Calculated properties

cadmium tetrahydroborate (space group P-4n2) by DFT (r2SCAN) -> Raman efficiency of the most intense line between 1800 and 2800 cm⁻¹ 317.0 10⁻⁹ per cm and steradian
zincblende gallium(III) phosphide, under biaxial strain of +2.4% in the (001) plane, other dimensions fixed by DFT (LDA) (remark: doubtful) -> electron band mass 0.08 mₑ; vs measured: unstrained GaP (zincblende, F-43m): electron mass 0.34 m_e
U3Ni3Sb4 (space group I-43d) by r2SCAN+rVV10 -> maximum atomic magnetic moment μ_max 2.04 μB, volume magnetization μ0M 0.00 T, energy gain of the FM state over the most stable alternative spin configuration -3 meV per magnetic atom
lithium indium sulfide (space group Pna21) by DFT (r2SCAN) -> average volume per atom 22.9 A^3/atom; vs measured: volume 22.43 Å³/atom (diffraction)
cristobalite-like boron orthophosphate, ε_biax = -1.5% in the (100) plane by optB88-vdW -> average volume per atom 10.1 A^3/atom; vs measured: unstrained BPO4 (I-4): volume 10.38 Å³/atom (diffraction)
FeMoO(PO4) (space group Imma) by r2SCAN+U -> density 4.53 g/cm^3, energy relative to competing phases 21 meV per atom
half-Heusler FeZrTe by r2SCAN+rVV10 -> density 8.29 g/cm^3, energy relative to competing phases 246 meV per atom, atomisation energy per atom 4.94 eV/atom
Sc2PBr3 (space group P4/mmm), neutral Sc vacancy, 24-atom cell, from the pure elements by MACE-MPA-0 (machine-learned potential) -> energy of formation 3.62 eV
Na7Lu8AgS16 (space group R-3m), non-spin-polarized by hybrid DFT (HSE06) -> formation energy -1.94 eV/atom
YbClF (space group P4/nmm) by DFT (r2SCAN) -> density 7.34 g/cm^3, energy relative to competing phases -45 meV per atom, atomisation energy per atom 4.78 eV/atom
CoNbO4 (space group C2/m) by PET-OMAD, quasi-harmonic to first order (on a structure that the potential relaxed and DFT didn't) -> mean linear thermal expansivity at room temperature calculated with a machine-learned force field (MLFF) 3.6 ×10⁻⁶ K⁻¹, mean αL (ML potential, 300–1000 K) 5.1 ×10⁻⁶ K⁻¹, average Grüneisen parameter at room temperature from a machine-learning potential 0.78
α-SnO (space group P4/nmm) by optB86b-vdW -> density 6.31 g/cm^3, energy relative to competing phases -31 meV per atom; vs measured: density 6.45 g/cm³ (tetragonal, 298 K)
magnesium orthotellurate (space group R-3) by DFT (PBE) -> net spin moment 0.00 μB per atom
potassium tribromide (space group Pbca) by r2SCAN+rVV10 -> density 3.52 g/cm^3, energy relative to competing phases 13 meV per atom, atomisation energy per atom 2.37 eV/atom
TaVC (space group P3m1) by DFT (PBE) -> minimum optical phonon frequency ω_min at the Γ point (imaginary modes negative) 176.6 cm^-1
AlBN2 (space group P-4m2), ε_biax = +1.5% in the (001) plane by DFT (PBEsol) -> VRH shear modulus G 174.7 GPa, Hill Young's modulus EH 424.6 GPa, C11 514.5 GPa, C12 41.68 GPa, C13 166.0 GPa